r2SCAN+U gives FeBPO4(OH)2 in P3221, no. 154 a V/N of 10 Å³/atom.
BEEF-vdW gives VPt4Ge3 in I4/mmm a V/N of 16 Å³/atom.
In the lab, Sr2Pd2In (C2/c) shows a volume of 25.54 Å³/atom (diffraction). r²SCAN gives Sr2Pd2In in Immm, no. 71 a V/N of 26 Å³/atom.
CHGNet 0.3.0 (machine-learned potential) gives Sr3TiAl2O9 in P-3m1, no. 164 (+3% [0001] uniaxial strain) a V/N of 12 Å³/atom.
PET-MAD-S 1.6 (machine-learned potential) predicts that MgPb3S2SeTe in I4mm, no. 107 has a V/N of 28 Å³/atom.
HSE06+D3 gives InGe2Se in P3m1, no. 156 a V/N of 25 Å³/atom.
r²SCAN predicts that TaMoO in P21 has a V/N of 14 Å³/atom.
WC predicts that La2YO3 in P-3m1, no. 164 has a V/N of 15 Å³/atom.
HSE predicts that Ge2C3 in C2/m, no. 12 has a V/N of 11 Å³/atom.
r2SCAN+rVV10 predicts that CrGeSe4 in C2/m, no. 12 has a V/N of 22 Å³/atom.
r²SCAN predicts that SrZnUO5 in C2/c, no. 15 has a V/N of 15 Å³/atom.
r²SCAN predicts that FeCo7 in Im-3m, no. 229 has a V/N of 11 Å³/atom.
r2SCAN+U gives CeCr(AsO4)2 in P-3, no. 147 a V/N of 13 Å³/atom.
r2SCAN+U+rVV10 predicts that TlBiMnCl6 in P-31c, no. 163 has a V/N of 30 Å³/atom.
r²SCAN predicts that Ga35VN36 in P3m1 has a V/N of 11 Å³/atom.
GGA-PBEsol gives Zr3TaC in Pm-3m, no. 221 a V/N of 18 Å³/atom.
In experiments on SrZrO3 (Pnma), the volume is 13.79 Å³/atom (diffraction). HSE gives strontium zirconium trioxide in R-3c, no. 167 a V/N of 14 Å³/atom.
r2SCAN+rVV10 predicts that C14H14BrFO in P1, no. 1 has a V/N of 9 Å³/atom.
SevenNet-0 (machine-learned potential) predicts that Mg4RhPd2Ag in R-3m, no. 166 (-1.5% (11-20) biaxial strain) has a V/N of 16 Å³/atom.
HSE predicts that SrCaTiPtO6 in I-4, no. 82 has a V/N of 12 Å³/atom.
GGA-PBEsol gives Ca2Mg2Au4AlGa in C222, no. 21 (-3% (010) biaxial strain) a V/N of 20 Å³/atom.
WC predicts that ordered GeS0.5Te0.5 in Cm, no. 8 (+1% (001) biaxial strain) has a V/N of 23 Å³/atom.
HSE predicts that Ta2CN in P-3m1, no. 164 has a V/N of 11 Å³/atom.
GGA-PBEsol predicts that EuOH in R-3m (-4.5% biaxial strain in the (0001) plane) has a V/N of 12 Å³/atom.
r²SCAN gives HgGa6GeAs8 in F-43m, no. 216 a V/N of 24 Å³/atom.
PET-OMat-S (machine-learned potential) gives chalcopyrite cadmium germanium diarsenide a V/N of 26 Å³/atom.
HSEsol predicts that ordered VW0.5Mo0.5 in Fm-3m, no. 225 (P = 3 GPa) has a V/N of 14 Å³/atom.
r²SCAN predicts that Na2MgCdCl6 in R3, no. 146 has a V/N of 23 Å³/atom.
r²SCAN predicts that Hf3ZrB2S2 in P3m1, no. 156 has a V/N of 16 Å³/atom.
Measurements on WS2 (P63/mmc) find a volume of 17.68 Å³/atom (diffraction). r2SCAN+rVV10 gives 2H-tungsten(IV) sulfide a V/N of 18 Å³/atom.
PET-OMat-S+D3(BJ) (machine-learned potential) predicts that W2TiS5Te in Cm, no. 8 (+0.5% (001) biaxial strain) has a V/N of 19 Å³/atom.
PET-OMat-S (machine-learned potential) gives Ti3Co5Al2 in P4/mmm, no. 123 a V/N of 13 Å³/atom.